Q: What does r2SCAN give for CaRhIrO6 [P-31c]?
A: The bulk modulus B0 is 110 GPa.

Q: What does r²SCAN+U give for K2UI4Br2 [C2/m]?
A: The ΔEf is -1.53 eV per atom.

Q: What does r²SCAN with HSE06 band edges give for the point defect C_O in MgTe2O5 [Pbcn] (site 4c at 0 0.44 0.25, in the growth that favours it most) (remark: further charges may be stable)?
A: The formation energy at the VBM for charge state +4 is 3.08 eV, the formation energy at the VBM for charge state +3 is 3.38 eV, the formation energy at the VBM for charge state +2 is 3.69 eV, the formation energy at the VBM for charge state +1 is 4.95 eV, the formation energy at the VBM for charge state 0 is 6.62 eV and the formation energy at the VBM for charge state -1 is 7.23 eV.

Q: What does r2SCAN give for Nd2ReC2 [Pnma]?
A: The avg. Bader charge (Nd) is 1.52 e, the avg. Bader charge (Re) is 0.18 e and the avg. Bader charge (C) is -1.61 e.

Task: estimate the r2SCAN result for NaGd3Ti2Sb2O14 [C2/m].
Answer: energy above the ground-state hull 0.0 meV/atom, crystal binding energy relative to isolated atoms 5.99 eV per atom, crystal density 6.49 g/cc and formation energy E_f calculated with spin–orbit coupling (SOC) -2.922 eV per atom

Task: estimate the r²SCAN+D3(BJ) result for Sb2Se2Te [R3m] (+1% uniaxial strain along [0001]).
Answer: average volume per atom 29.0 Å^3/atom
In the lab, unstrained Sb2Se2Te (R3m) shows a volume of 28.79 Å³/atom (diffraction).

Task: estimate the r²SCAN+U result for Cs8Fe2O7 [P2_1/c].
Answer: largest local spin moment inside an integration sphere 3.69 μ_B and ΔE (lowest non-altermagnetic order minus lowest altermagnetic order) -60 meV per magnetic atom

Q: What does HSE06 give for Hf3ZrPd4Ge4 [Pm] (+1% biaxial strain in the (001) plane)?
A: The average volume per atom is 17.1 Å^3/atom.

Task: estimate the r2SCAN result for La3Y13O24 [C2] (remark: signs depend on the cell's orientation).
Answer: NLO coefficient d16 -0.70 pm/V, NLO coefficient d23 0.43 pm/V, NLO coefficient d22 0.09 pm/V and NLO coefficient d14 -0.03 pm/V

Task: estimate the r2SCAN result for Na2RuO3(1 1 1) surface [C2/c] (top layer O, then O).
Answer: magnetic moment within the atomic spheres of the uppermost Ru atoms 0.89 μ_B

Task: estimate the r²SCAN+rVV10 result for Mg3Hf3Ir3In2Ga [Imm2].
Answer: enthalpy of mixing ΔH_mix from the F-43m end members MgHfIrIn and MgHfIrGa 2.600 meV/atom

Task: estimate the r²SCAN+rVV10 result for Rb3N2F9 [P321].
Answer: ΔEf -1.47 eV per atom